Simulation summary

crystal; space group; method; result; experimental value
Cu2Mg2(PO4)2(OH)2·5H2O; C2/c; r2SCAN+rVV10; "G 32.1 GPa; Young's modulus (Y) 84.1 GPa; Poisson's ratio σ 0.31; density 2.85 g/cm³; bulk modulus 72.6 GPa; A^U 0.53"; density 2.73 g/cm³ (nissonite)
ScZr4Ru5; P4/mmm; r²SCAN; "G 87.2 GPa; Young's modulus (Y) 226 GPa; Poisson's ratio σ 0.29; density 8.86 g/cm³; bulk modulus 182 GPa; A^U 0.47"; -
Ca₃Cu₂Zn₂Sb₄; P3̄m1; r²SCAN; "G 27.3 GPa; Young's modulus (Y) 70.1 GPa; Poisson's ratio σ 0.29; density 5.37 g/cm³; bulk modulus 52.1 GPa"; -
BaPdSb₂; Cmcm; r2SCAN+rVV10; "G 27.6 GPa; Young's modulus (Y) 72.3 GPa; Poisson's ratio σ 0.31; density 7.23 g/cm³; bulk modulus 62.9 GPa; A^U 0.09"; -
rock-salt GdS; -; r²SCAN; "G 47.8 GPa; Young's modulus (Y) 123 GPa; Poisson's ratio σ 0.28; density 7.20 g/cm³; bulk modulus 94.5 GPa; A^U 2.7"; density 7.26 g/cm³ (cubic), bulk modulus 120 GPa
SrCaZnSbAs; Cmc2₁; r2SCAN+rVV10; "G 26.5 GPa; Young's modulus (Y) 66.8 GPa; Poisson's ratio σ 0.26; density 4.70 g/cm³; bulk modulus 45.6 GPa; A^U 0.44"; -
K₂CuCl₃; Pnma; r2SCAN+rVV10; "G 13.1 GPa; Young's modulus (Y) 33.5 GPa; Poisson's ratio σ 0.28; density 2.75 g/cm³; bulk modulus 25.3 GPa; A^U 0.18"; -
Zn₃Ga₇Ge₃N₁₃; P6₃; r²SCAN; "G 106 GPa; Young's modulus (Y) 268 GPa"; -